{"compound": "rhombohedral LaNa₄Sc₃Se₈", "space_group": "R3̄m, no. 166", "method": "HSE", "calculated band gap [eV]": 2.35}
{"compound": "monoclinic TeO₂ (tellurium dioxide)", "space_group": "C2/c, no. 15", "system": "[100], [010] shear strain component = +3%", "method": "HSE06+D3", "calculated band gap [eV]": 3.85, "experiment": "unstrained TeO2 (α, P41212): optical gap 3.75 eV"}
{"compound": "orthorhombic AsBiCu₂O₆", "space_group": "Pnma, no. 62", "method": "r2SCAN+U", "calculated band gap [eV]": 2.01}
{"compound": "orthorhombic AlCaGaSe₄", "space_group": "Cmcm, no. 63", "method": "HSE", "calculated band gap [eV]": 1.95}
{"compound": "monoclinic NiSi (nickel monosilicide)", "space_group": "C2/m, no. 12", "method": "PBEsol+DMFT", "calculated band gap [eV]": 0.00, "experiment": "NiSi (Pnma): band gap 0 eV (a metal, no gap)"}
{"compound": "rock salt silver bromide", "system": "using the r²SCAN-relaxed structure", "method": "LC-ωPBE", "calculated band gap [eV]": 6.89, "experiment": "band gap 2.8 eV (probably optical gap)"}
{"compound": "HfPtGe", "space_group": "Pnma", "system": "(001) surface, 11.5 Å film", "method": "WC", "calculated band gap [eV]": 0.00}
{"compound": "orthorhombic NaNiO₂ (sodium nickel oxide)", "space_group": "Pmmn, no. 59", "method": "r²SCAN", "calculated band gap [eV]": 0.00}
{"compound": "HgIn2Se3", "space_group": "Pmma", "method": "HSE", "calculated band gap [eV]": 1.18}
{"compound": "tetragonal ordered Mg₀.₅Cd₀.₂₅Zn₀.₂₅O", "space_group": "P4̄m2, no. 115", "method": "DSH", "calculated band gap [eV]": 4.31}
{"compound": "monoclinic P₃S₂TeY₆", "space_group": "C2/m, no. 12", "system": "[100], [010] shear strain component = +3.38%", "method": "GGA-PBEsol", "calculated band gap [eV]": 0.00}
{"compound": "monoclinic Ba₆Bi₂NSe", "space_group": "P2₁/c, no. 14", "method": "HSE", "calculated band gap [eV]": 0.00}
{"compound": "monoclinic Al₃MgSb₃Te₃Zn₂", "space_group": "Cm, no. 8", "method": "WC", "calculated band gap [eV]": 1.40}
{"compound": "TiAuAl", "space_group": "P63/mmc", "system": "(11-20) surface, 6.6 Å film", "method": "HSE12s", "calculated band gap [eV]": 0.00}
{"compound": "cubic ordered Mg₀.₇₅Hg₀.₂₅Te", "space_group": "P4̄3m, no. 215", "system": "under 2 GPa", "method": "DFT-LDA", "calculated band gap [eV]": 1.13}
{"compound": "orthorhombic C₆H₁₃ClN₂", "space_group": "Cmc2₁, no. 36", "method": "DD-RSH-CAM", "calculated band gap [eV]": 8.48}